Calculated properties

Within hybrid DFT (HSE06), Ag2Zr(PO4)2 [P-3] is found to have a calculated bandgap energy of 4.80 eV.
Within MS0, Ag3Ca4Ge [No. 166] is found to have a calculated bandgap energy of 0.00 eV.
Within DFT (r2SCAN), Rh4BaAs2 [No. 136] is found to have a calculated bandgap energy of 0.00 eV.
Within DFT-PBEsol, In5Ti3 [No. 47] is found to have a calculated bandgap energy of 0.00 eV.
Within hybrid DFT (HSE06), ordered AlP0.375Sb0.625 [No. 156] is found to have a calculated bandgap energy of 0.69 eV.
Within HSE06+D3(BJ), the (110) surface plane of ordered Rb0.5K0.5Br0.5I0.5 [No. 123] (13.8 Å film) is found to have a calculated bandgap energy of 5.08 eV.
A disordered solid solution of Sn0.75Ge0.25S [No. 62] was studied in hybrid DFT (HSE06), where its calculated bandgap energy equals 1.32 eV. As measured, Ge0.25Sn0.75S (Pnma) has a band gap of 1.27 eV (nanostructure, diffuse reflectance).
Within optB86b-vdW, Rb3SbF6 [No. 146] is found to have a calculated bandgap energy of 4.42 eV.
Fe3Ga [Immm] was studied in PBEsol+SOC, where its calculated bandgap energy equals 0.00 eV.
Within DD-RSH-CAM, chalcopyrite copper gallium diselenide [No. 122] (-0.8% uniaxial strain along [100]) is found to have a calculated bandgap energy of 1.79 eV. Experimentally, unstrained CuGaSe2 (chalcopyrite, I-42d) has a band gap of 1.67 eV (direct).
Within hybrid DFT (HSE06), Ac3CeK4O8 [No. 166] is found to have a calculated bandgap energy of 2.67 eV.
Within DFT-PBEsol, the (010) surface plane of Ti2CoS4 [No. 12] (6.6 Å film) is found to have a calculated bandgap energy of 0.00 eV.
Within hybrid DFT (HSE06), InPt2Ti [No. 225] is found to have a calculated bandgap energy of 0.00 eV.
Within hybrid DFT (HSE06), manganese sulfide [No. 36] is found to have a calculated bandgap energy of 3.75 eV.
AlGaLa [No. 194] was studied in rVV10, where its calculated bandgap energy equals 0.00 eV.
NbNiCa2O6 [No. 11] was studied in r²SCAN+U, where its calculated bandgap energy equals 0.00 eV.
Within DD-r²SCANH with spin-orbit coupling, BeMgTe2 [No. 122] is found to have a calculated bandgap energy of 3.05 eV.
Within OFR2, AuLuTe2 [No. 166] is found to have a calculated bandgap energy of 0.71 eV.
GaRhZr [No. 189] was studied in DFT (r2SCAN), where its calculated bandgap energy equals 0.00 eV.
Within HSEsol, the (001) surface plane of Rh3Sr2Sb4 [No. 69] (19.9 Å film) is found to have a calculated bandgap energy of 0.00 eV.
Within HSE06+D3, ZnBe3Po4 [No. 31] is found to have a calculated bandgap energy of 2.00 eV.
Cu4CdBaO6 [No. 12] was studied in hybrid DFT (HSE06), where its calculated bandgap energy equals 0.00 eV.
Within DFT-PBEsol, gold diantimonide [No. 58] is found to have a calculated bandgap energy of 0.00 eV. In experiments on AuSb2 (Pa-3), the band gap is 0 eV (a metal, no gap).
Within hybrid DFT (HSE06), C7H7BrN2O [No. 4] is found to have a calculated bandgap energy of 4.59 eV.
W4RuRhAg2 [P4/mmm] (1 + 1 superlattice) was studied in HSEsol, where its calculated bandgap energy equals 0.00 eV.
Within DFT (r2SCAN), Rh5Zr [No. 65] is found to have a calculated bandgap energy of 0.00 eV.
InMn3Cs4Cl12 [No. 229] was studied in hybrid DFT (HSE06), where its calculated bandgap energy equals 0.94 eV.
Within GW (G0W0 from HSE06), 1T-SnSe2 [P-3m1] is found to have a calculated bandgap energy of 1.48 eV. Measurements on it find a band gap of 1.02 eV.
Within hybrid DFT (HSE06), CrAlS3 [No. 62] is found to have a calculated bandgap energy of 2.97 eV.
InHO [P-1] was studied in r²SCANh, where its calculated bandgap energy equals 1.19 eV.
C24H22I6S6 [No. 2] was studied in hybrid DFT (HSE06), where its calculated bandgap energy equals 1.44 eV.
Within DFT (r2SCAN), IrRuZrY [No. 216] is found to have a calculated bandgap energy of 0.00 eV.